Calculated properties

Nb2FeIn (P4/mmm) was studied in r²SCAN, where its incompressibility equals 148 GPa. TlC4O2F2 (P-1) was studied in r²SCAN, where its incompressibility equals 21 GPa. Nb2RuPt (P4/mmm) was studied in r²SCAN, where its incompressibility equals 248 GPa. GaSiO3 (P1) was studied in r²SCAN, where its incompressibility equals 33 GPa. Within PET-MAD-S 1.6 (machine-learned potential), MgZnK2F6 (Fm-3m) is found to have an incompressibility of 82 GPa. Nb5Ga2Sb (I4/mcm) was studied in r²SCAN, where its incompressibility equals 179 GPa. Within GGA-PBEsol, Fe2CoNi3 (Cmmm) is found to have an incompressibility of 221 GPa. La3AgSnS7 (P63) was studied in r²SCAN, where its incompressibility equals 61 GPa. elpasolite Rb2KScF6 (Fm-3m) was studied in r²SCAN, where its incompressibility equals 39 GPa. Within r²SCAN, NaNd(SO4)2 (P-1) is found to have an incompressibility of 66 GPa. Within r²SCAN, CoAlB3O7(OH) (Fmm2) is found to have an incompressibility of 255 GPa. Within r²SCAN, CrMn (Pm-3m) is found to have an incompressibility of 84 GPa. Within r²SCAN, Pd2ZnIn4 (R-3m) is found to have an incompressibility of 74 GPa. hexagonal antiperovskite Ba3SbN (P63/mmc) was studied in r²SCAN, where its incompressibility equals 29 GPa. Nb2CS MAX phase (P63/mmc) was studied in r²SCAN, where its incompressibility equals 196 GPa. Within r²SCAN+U, LiSrMoF6 (P312) is found to have an incompressibility of 58 GPa. r-BS (R-3m) was studied in r²SCAN+rVV10, where its incompressibility equals 60 GPa. In the lab, it shows a bulk modulus of 42.2 GPa (rhombohedral r-BS, powder, 300 K, synchrotron X-ray diffraction in diamond anvil cell). In3S4 (R-3m) was studied in r²SCAN+rVV10, where its incompressibility equals 44 GPa. Within r²SCAN, Li (I4/mmm) is found to have an incompressibility of 13 GPa. As measured, Li (Im-3m) has a bulk modulus of 11.5 GPa (compressibility). SmAlO3 (Pnma) was studied in MS2, where its incompressibility equals 199 GPa. Experimentally, it has a bulk modulus of 198 GPa (perovskite, isotropic aggregate). Within PET-OMat-S (machine-learned potential), Mn5Ga (Cmmm) is found to have an incompressibility of 83 GPa. Within r²SCAN, MoMnP (Pnma) is found to have an incompressibility of 200 GPa. C12H12CoN8 (P21/c) was studied in r²SCAN+rVV10, where its incompressibility equals 26 GPa. Cr4Fe2AlGa (Pmmn) (superlattice with 2/2 periodicity) was studied in SevenNet-0 (machine-learned potential), where its incompressibility equals 211 GPa. C10H12N2O4Zn (P2/c) was studied in r²SCAN+rVV10, where its incompressibility equals 21 GPa. Within r²SCAN, bismuthinite (bismuth trisulfide) (Pnma) is found to have an incompressibility of 28 GPa. When it is measured, the bulk modulus is 36.6 GPa (pressure-volume equation of state). Within r²SCAN, FeNiAs6 (C2/m) is found to have an incompressibility of 119 GPa. Cu2GaAl2 (P-3m1) was studied in r²SCAN, where its incompressibility equals 111 GPa. Within r²SCAN, RbCuHfS3 (Cmcm) is found to have an incompressibility of 45 GPa. Ti4CN (P21/c) was studied in r²SCAN, where its incompressibility equals 205 GPa. Sc6Sb5Te (C2/m) was studied in r²SCAN+rVV10, where its incompressibility equals 72 GPa. Within r²SCAN, Ba2Rh3Sn (R-3m) is found to have an incompressibility of 87 GPa.